First-principles data

r²SCAN predicts that MoP₂ in Cmc2₁, no. 36 (+2.25% [001]/[010] shear strain) (remark: doubtful) has an electron-phonon coupling constant λ of 0.178 and an electrons' mean free path at 300 K of 16.25 nm.

GGA-PBEsol gives V₆PtCd in Pm-3, no. 200 (remark: doubtful) an electron-phonon coupling constant λ of 0.754 and an electrons' mean free path at 300 K of 1.322 nm.

r²SCAN predicts that HfZrN2 in Pmma has an electron-phonon coupling constant λ of 0.428 and an electrons' mean free path at 300 K of 8.110 nm.

r²SCAN predicts that W3Al2Si4 in C2 has an electron-phonon coupling constant λ of 0.346 and an electrons' mean free path at 300 K of 6.079 nm.

GGA-PBEsol predicts that RuB in Immm, no. 71 has an electron-phonon coupling constant λ of 0.219 and an electrons' mean free path at 300 K of 17.84 nm.

r²SCAN gives Sr2LiSi in Amm2 an electron-phonon coupling constant λ of 0.541 and an electrons' mean free path at 300 K of 2.957 nm.

r²SCAN gives CaNi₂B₂ in C2/c, no. 15 an electron-phonon coupling constant λ of 0.181 and an electrons' mean free path at 300 K of 11.38 nm.

GGA-PBEsol predicts that NbTa in Cmmm, no. 65 (in the unit cell of NbMo) has an electron-phonon coupling constant λ of 0.992 and an electrons' mean free path at 300 K of 3.777 nm. In experiments on unstrained NbTa (alloy, Im-3m), the electron–phonon coupling constant is 0.708 (by McMillan's formula).